Computed values

## orthorhombic CO₃Sr (No. 44)
vdW-DF-C09 results
remark: without LO-TO splitting
top optical phonon: 1438 cm⁻¹
measured: CO3Sr (Pnma): highest zone-centre phonon 1546 cm⁻¹ (298 K, Raman spectroscopy)

## Zr2Cu2GaAl (P-6m2)
PBEsol results
remark: without LO-TO splitting
top optical phonon: 353 cm⁻¹

## monoclinic Ca₂Mn₃O₈ (No. 12)
r²SCAN+U results
remark: without LO-TO splitting
top optical phonon: 690 cm⁻¹

## hexagonal O₅SeTi₆ (No. 189), -1% biaxial strain parallel to (10-10)
PBEsol results
remark: without LO-TO splitting
top optical phonon: 507 cm⁻¹

## BaAgRu2O8 (C2/m)
r2SCAN results
remark: has imaginary modes; without LO-TO splitting
top optical phonon: 838 cm⁻¹

## AsSeCl (P3m1), at 2 GPa
rVV10 results
remark: without LO-TO splitting
top optical phonon: 268 cm⁻¹

## monoclinic CaGa₂GeO₆ (No. 15)
r2SCAN results
remark: has imaginary modes; without LO-TO splitting
top optical phonon: 832 cm⁻¹

## tetragonal YZnZr₂ (No. 99)
PBEsol results
remark: without LO-TO splitting
top optical phonon: 180 cm⁻¹

## cubic CsHgRbTe (No. 216)
SevenNet-0+D3(BJ) (machine-learned potential) results
remark: without LO-TO splitting
top optical phonon: 69 cm⁻¹

## MnSi2 (P4/mmm)
PET-OMat-S (machine-learned potential) results
remark: without LO-TO splitting
top optical phonon: 492 cm⁻¹

## LaInTe2 (R3m), +2% uniaxial strain along [11-20], other dimensions held
PBEsol results
remark: without LO-TO splitting
top optical phonon: 129 cm⁻¹

## orthorhombic Bi₂O₂S (No. 58), [001] axis strained uniaxially by +0.5%
PET-MAD-S 1.6 (machine-learned potential) results
remark: without LO-TO splitting
top optical phonon: 535 cm⁻¹

## SrAl4O7 (C2/c)
r2SCAN results
remark: without LO-TO splitting
top optical phonon: 963 cm⁻¹

## Pd5Al6 (C2/m)
PET-MAD-S 1.6 (machine-learned potential) results
remark: without LO-TO splitting
top optical phonon: 344 cm⁻¹

## hexagonal CrSi₂, -1% biaxial strain parallel to (0001)
HSE06 results
remark: without LO-TO splitting
top optical phonon: 518 cm⁻¹
measured: CrSi2 (P6222): highest zone-centre phonon 456 cm⁻¹ (the highest Raman-active mode, at 295 K, by Raman spectroscopy, on a single crystal)

## Ta3AlC2 (P63/mmc), +1.5% uniaxial strain along [0001], other dimensions held
PET-OMAD-S (machine-learned potential) results
remark: without LO-TO splitting
top optical phonon: 642 cm⁻¹